Simulation summary

Compound, Space group, Case, Theory, Result, expt.
Sc3MgN, "Cm, No. 8", -, DFT (r2SCAN), net spin moment 0.00 μ_B/atom, -
CeRh2O5, "Pnma, No. 62", -, DFT (r2SCAN), Pugh's ductility index (B/G) 2.81; longitudinal elastic wave velocity (v_l) 6.41 km s⁻¹; shear wave velocity 3.15 km s⁻¹; Debye-averaged speed of sound 3.54 km s⁻¹; Debye temperature 468 K; lower limit of lattice thermal conductivity 1.4 W/m-K, -
HfTeSe, "P3m1, No. 156", -, r²SCAN+D4, E_exf 14.0 meV/Å²; E_exf (no vdW term) 4.47 meV/Å², -
Mg2B2O5, "P-1, No. 2", "Cl_O, site multiplicity 2, Wyckoff letter i, coordinates 0.27, 0.72, 0.51", r²SCAN with HSE06 band edges, emission linewidth at 300 K for hole capture by the -1 charge state 1.13 eV, -
CuCoGaO4, Imma, -, r²SCAN+U, rms vibrational amplitude of Ga in the a direction at 298 K 0.067 Å; root-mean-square displacement of gallium atoms along b at 298 K 0.059 Å; rms vibrational amplitude of gallium in the c direction at 298 K 0.063 Å; rms vibrational amplitude of O in the a direction at 298 K 0.070 Å; root-mean-square displacement of oxygen atoms along b at 298 K 0.069 Å; rms vibrational amplitude of oxygen in the c direction at 298 K 0.069 Å, -
Pt5SiSb, "P4/mmm, No. 123", -, DFT (r2SCAN), mean atoms-in-molecules (AIM) charge on Pt -0.54 e; mean atoms-in-molecules (AIM) charge on Si 1.73 e; mean atoms-in-molecules (AIM) charge on Sb 0.97 e, -
ZrW2O8, P-3m1, -, GW (G₀W₀@r²SCAN), calculated smallest valence-to-conduction band separation at the same k-point 5.86 eV; renormalisation factor Z at the valence-band maximum 0.75; quasiparticle weight at the conduction band minimum 0.81; calculated band gap with SOC 5.72 eV; calculated spin-orbit-corrected direct band-gap energy 5.72 eV, ZrW2O8 (P213): band gap 4.0 eV
LiGa4VO8, "C2/m, No. 12", -, r²SCAN+U, per-atom electron population of the occupied O(2p) states 5.0; occupied O 2p band center relative to the valence band maximum -4.07 eV, -